Computed values

Crystal	Symmetry	Functional	no	n (E ∥ c)	experimental value
LiI	P63mc	r2SCAN	1.749	1.757	LiI (Fm-3m): refractive index 1.955 (at 589.3 nm), refractive index 1.95 (activated scintillator)
BaNdZn₃GaO₇	P6₃mc	r2SCAN	1.951	1.957	-